First-principles data

* spinel Y2CdSe4 (space group Fd-3m): HSE computed band gap E_g 1.48 eV
* TiO2 (space group I-4), on the lattice of GeO2: DD-PBE0 computed band gap E_g 6.90 eV [expt.: unstrained TiO2 (phase not stated): band gap 3.2 eV]
* half-Heusler TmPdSb: HSE12 (remark: doubtful: the run may have ended in a false, metastable or unconverged electronic or spin state) computed band gap E_g 0.00 eV [expt.: band gap 0.09 eV (single crystal, Arrhenius fit of resistivity)]
* CuMoO2 (space group R-3m): r²SCANh computed band gap E_g 0.00 eV
* aluminum monotelluride (space group R-3m), +0.75% (0001) biaxial strain: r²SCAN+rVV10 computed band gap E_g 1.20 eV
* TiWCoCu (space group Pmmm): optB88-vdW computed band gap E_g 0.00 eV
* Zr2AlO (space group P63/mmc), using the Ti2AlO cell parameters: HSE computed band gap E_g 0.00 eV
* SrMnVO5 (space group Pbam): r²SCAN computed band gap E_g 1.41 eV
* TiVTaC3 (space group Imm2): PBEsol+DMFT computed band gap E_g 0.00 eV
* WSSe, nanosheet: GGA-PBEsol computed band gap E_g 1.82 eV
* TlAs (space group C2/m): HSE computed band gap E_g 0.00 eV
* LaFeB (space group I4/mmm): revTPSS computed band gap E_g 0.00 eV